{"formula": "Ac₂CoFeO₆", "sg": "P4/mmm, No. 123", "xc": "r2SCAN+U", "calculated least direct gap [eV]": 2.03, "calculated band gap with spin-orbit coupling [eV]": 1.90}
{"formula": "C₈H₁₀N₄NiO₆", "sg": "P2₁/c, No. 14", "xc": "DFT-HSE06", "calculated least direct gap [eV]": 5.07}
{"formula": "LaTcO₅", "sg": "I4₁/amd, No. 141", "xc": "DFT-HSE06", "calculated least direct gap [eV]": 3.17, "calculated band gap with spin-orbit coupling [eV]": 3.10}
{"formula": "BaZnCo2F8", "sg": "P-1", "xc": "r2SCAN+U", "calculated least direct gap [eV]": 3.73}
{"formula": "RbSbO2", "sg": "C2/c", "xc": "DFT-r2SCAN", "calculated least direct gap [eV]": 2.57}
{"formula": "β-hafnium tetrafluoride", "xc": "DFT-HSE06", "calculated least direct gap [eV]": 7.90, "calculated band gap with spin-orbit coupling [eV]": 7.78, "calculated least direct gap with spin-orbit coupling [eV]": 7.88}
{"formula": "Ni₂(TeO₃)Cl₂", "sg": "P2₁/m, No. 11", "xc": "DFT-HSE06", "calculated least direct gap [eV]": 3.89, "calculated band gap with spin-orbit coupling [eV]": 3.71}
{"formula": "CoSn₂V₃(PO₄)₆", "sg": "P1, No. 1", "xc": "DFT-HSE06", "calculated least direct gap [eV]": 2.37, "calculated band gap with spin-orbit coupling [eV]": 2.03}
{"formula": "calcium metagermanate", "sg": "C2/c, No. 15", "xc": "DFT-HSE06", "calculated least direct gap [eV]": 5.19, "calculated band gap with spin-orbit coupling [eV]": 5.14}
{"formula": "Cs2SbBr6Cl", "sg": "Fm-3m", "xc": "r2SCAN+rVV10", "calculated least direct gap [eV]": 1.16, "calculated band gap with spin-orbit coupling [eV]": 0.47}
{"formula": "CsMoOBr₃F₂", "sg": "P1̄, No. 2", "xc": "DFT-HSE06", "calculated least direct gap [eV]": 1.70}
{"formula": "SrCu₂SiS₄", "sg": "I4̄2m, No. 121", "xc": "DFT-HSE06", "calculated least direct gap [eV]": 2.54, "calculated band gap with spin-orbit coupling [eV]": 2.54, "experimental value": "SrCu2SiS4 (P31): smallest direct gap = 3.4 eV (powder, diffuse reflectance); SrCu2SiS4 (P3121): band gap = 3.04 eV (powder, 295 K, diffuse reflectance)"}
{"formula": "BaGa2As2O7", "sg": "R32", "xc": "GW (G₀W₀@r2SCAN)", "calculated least direct gap [eV]": 6.83, "quasiparticle weight at valence top": 0.79, "quasiparticle weight at conduction bottom": 0.83, "calculated band gap with spin-orbit coupling [eV]": 6.73, "calculated least direct gap with spin-orbit coupling [eV]": 6.83}
{"formula": "skutterudite Sn3Ir2Se3", "sg": "R-3", "xc": "DFT-HSE06", "calculated least direct gap [eV]": 1.10, "calculated band gap with spin-orbit coupling [eV]": 1.12, "calculated least direct gap with spin-orbit coupling [eV]": 1.12}
{"formula": "Cs₃Sc₂CrTe₆", "sg": "C2/m, No. 12", "xc": "DFT-HSE06", "calculated least direct gap [eV]": 1.29, "calculated band gap with spin-orbit coupling [eV]": 0.86}
{"formula": "La₂ZnSnS₅", "sg": "Cmc2₁, No. 36", "xc": "DFT-r2SCAN", "calculated least direct gap [eV]": 1.06, "calculated band gap with spin-orbit coupling [eV]": 0.79}